Calculated properties

r²SCAN run on TiTaC2 (P4/mmm, #123) finished: average linear thermal expansion coefficient at 300 K = 5.7 ppm/°C, mean coefficient of linear thermal expansion from 300 to 1000 K = 6.9 ppm/°C, direction-averaged linear thermal expansivity at 300 K from a full quasi-harmonic calculation = 5.9 ppm/°C, mean Gruneisen coefficient γ(300 K) = 1.82, thermal pressure coefficient at 300 K = 5.1 MPa/K, zero-point lattice expansion ΔV/V = 0.60 % of volume
r²SCAN run on double perovskite Sr2YRuO6 finished: average linear thermal expansion coefficient at 300 K = 8.1 ppm/°C, mean coefficient of linear thermal expansion from 300 to 1000 K = 9.2 ppm/°C, direction-averaged linear thermal expansivity at 300 K from a full quasi-harmonic calculation = 8.4 ppm/°C, mean Gruneisen coefficient γ(300 K) = 1.45, thermal pressure coefficient at 300 K = 3.6 MPa/K, zero-point lattice expansion ΔV/V = 0.63 % of volume
r²SCAN run on Pd2B (Pnnm, #58) finished: average linear thermal expansion coefficient at 300 K = 9.5 ppm/°C, mean coefficient of linear thermal expansion from 300 to 1000 K = 10.6 ppm/°C, direction-averaged linear thermal expansivity at 300 K from a full quasi-harmonic calculation = 10.1 ppm/°C, electronic part of the thermal expansion = 0.1 ppm/°C, mean Gruneisen coefficient γ(300 K) = 1.83, thermal pressure coefficient at 300 K = 5.1 MPa/K
r2SCAN+rVV10 run on PbSnTe2 (R3m) finished: average linear thermal expansion coefficient at 300 K = 11.7 ppm/°C, mean coefficient of linear thermal expansion from 300 to 1000 K = 11.7 ppm/°C, direction-averaged linear thermal expansivity at 300 K from a full quasi-harmonic calculation = 12.5 ppm/°C, mean Gruneisen coefficient γ(300 K) = 0.83, thermal pressure coefficient at 300 K = 0.99 MPa/K, zero-point lattice expansion ΔV/V = 0.14 % of volume
r²SCAN run on Cu7Ag (Fm-3m) finished: average linear thermal expansion coefficient at 300 K = 16.1 ppm/°C, mean coefficient of linear thermal expansion from 300 to 1000 K = 16.7 ppm/°C, direction-averaged linear thermal expansivity at 300 K from a full quasi-harmonic calculation = 17.9 ppm/°C, mean Gruneisen coefficient γ(300 K) = 2.21, thermal pressure coefficient at 300 K = 7.1 MPa/K, zero-point lattice expansion ΔV/V = 0.58 % of volume
r²SCAN run on sillenite-type Bi12GeO20 finished: average linear thermal expansion coefficient at 300 K = 16.0 ppm/°C, mean coefficient of linear thermal expansion from 300 to 1000 K = 16.8 ppm/°C, mean Gruneisen coefficient γ(300 K) = 1.36, thermal pressure coefficient at 300 K = 2.9 MPa/K, zero-point lattice expansion ΔV/V = 0.58 % of volume, average atomic volume at 300 K = 16.31 Å³/atom; vs experiment: linear thermal expansion coefficient 16.8 10⁻⁶/K (cubic), volume 15.82 Å³/atom (diffraction)
r2SCAN+U run on Fe-langasite Sr3Fe3NbSi2O14 finished: average linear thermal expansion coefficient at 300 K = 6.1 ppm/°C, mean coefficient of linear thermal expansion from 300 to 1000 K = 7.3 ppm/°C, direction-averaged linear thermal expansivity at 300 K from a full quasi-harmonic calculation = 6.2 ppm/°C, mean Gruneisen coefficient γ(300 K) = 0.75, thermal pressure coefficient at 300 K = 1.7 MPa/K, zero-point lattice expansion ΔV/V = 0.64 % of volume
r²SCAN run on Ti8CN7 (Fm-3m, #225) finished: average linear thermal expansion coefficient at 300 K = 7.2 ppm/°C, mean coefficient of linear thermal expansion from 300 to 1000 K = 8.8 ppm/°C, direction-averaged linear thermal expansivity at 300 K from a full quasi-harmonic calculation = 7.5 ppm/°C, electronic part of the thermal expansion = 0.1 ppm/°C, mean Gruneisen coefficient γ(300 K) = 1.90, thermal pressure coefficient at 300 K = 6.2 MPa/K